DFT results

- T′-La2CuO4: r²SCAN net moment 0.00 μB per atom
- Mg8AgZn2 (C2/m): r²SCAN mean Bader basin volume (Mg) 8.8 Å³, mean Bader basin volume (Ag) 52.2 Å³, mean Bader basin volume (Zn) 48.1 Å³
- orthorhombic Sc2S3 (Pnma, No. 62): HSE06 calculated least direct gap 2.63 eV, calculated band gap with spin-orbit coupling 2.35 eV [measured: Sc2S3 (Fddd): band gap = 2.8 eV]
- NaCdPuCl6 (P-31c): r2SCAN+U magnetisation 0.23 T
- orthorhombic U2O(PO4)2 (Cmce, No. 64): r2SCAN+U largest spin moment within a sphere 1.60 μB, best other order less best altermagnet -5.3 meV per magnetic atom
- monoclinic TiSnF6 (C2/c, No. 15): r²SCAN energy of formation -3.20 eV per atom
- zircon-type HfSiO4, pair made of a substitutional yttrium impurity at the hafnium site and a substitutional yttrium impurity at the hafnium site: HSE06 net spin moment (charge 0) 2 μB, net spin moment (charge -1) 1 μB, net spin moment (charge -2) 0 μB
- tetragonal KCu2Se2 (I4/mmm, No. 139): r²SCAN volume 21.4 Å³ per atom [measured: KCu2Se2 (Fmmm): volume = 21.91 Å³/atom (diffraction)]
- HfMoSb4 (Cm): r2SCAN+rVV10 shear modulus 70 GPa, Young's modulus 171 GPa
- (11-20) rhombohedral ordered Cd0.25Zn0.75S surface (R3m, No. 160), thickness t = 7.7 Å: PET-OMAD-S+D3(BJ) (machine-learned potential) surface energy 0.67 J/m²
- rhombohedral MgInGaO4 (R3m, No. 160), -1% (0001) biaxial strain: PBEsol on HSE06 bands + SOC electron mobility at 300 K (mean over directions) 248.8 cm²/(V s), electron mobility at 300 K (in the strained plane, on average) 270.4 cm²/(V s), electron mobility at 300 K (normal to the strained plane) 205.4 cm²/(V s)
- hexagonal W3Te4 (P63/m, No. 176), using the Nb3Te4 cell parameters: PBEsol lowest optical phonon at the zone centre (negative if imaginary) 45.81 cm⁻¹